DFT results

Cl2 F4 Mn1 Rb2 (space group I4/mmm) by r2SCAN+U → volume 20.0 A^3/atom
half-Heusler ScAuSn (space group F-43m), -1% uniaxial strain along [001] by PET-OMat-S (machine-learned potential) → volume 22.9 A^3/atom [measured: unstrained ScAuSn (F-43m): volume = 22.04 Å³/atom (diffraction)]
Hf1 S6 Sn1 Zr1 (space group Cm) by HSE06+D3(BJ) → volume 21.6 A^3/atom
As1 B1 Ca1 O5 (space group P3121) by MACE-MPA-0 (machine-learned potential) → volume 12.0 A^3/atom
CeRh2 (space group Fd-3m) by DFT (r2SCAN) → volume 18.0 A^3/atom
Br6 Mn2 Pb1 (space group C2/m) by r2SCAN+U+rVV10 → volume 29.9 A^3/atom
Co2 Pt9 (space group C2/m) by DFT (r2SCAN) → volume 14.7 A^3/atom
Ag4 Ga5 Zn2 (space group C2/m) by DFT (r2SCAN) → volume 16.7 A^3/atom
CaVO3 (space group P-1) by r2SCAN+U → volume 11.9 A^3/atom
Mn1 Se3 Th1 (space group Cmcm) by DFT (r2SCAN) → volume 24.1 A^3/atom [measured: volume = 23.95 Å³/atom (diffraction)]
Ga5Al2P3Sb4 (space group R3m) by DFT (r2SCAN) → volume 25.1 A^3/atom
Al1 Cu2 Ga1 Se4 (space group I-4) by DFT (r2SCAN) → volume 21.7 A^3/atom